Calculated properties

formula & theory & Reuss bulk modulus at 300 K by HSE06 [GPa] & experiment \\
\hline
harmunite (calcium ferrite) & hybrid HSE06, Reuss's bound at 300 K & 171.1 & bulk modulus 159 GPa (single crystal, single-crystal X-ray diffraction under pressure) \\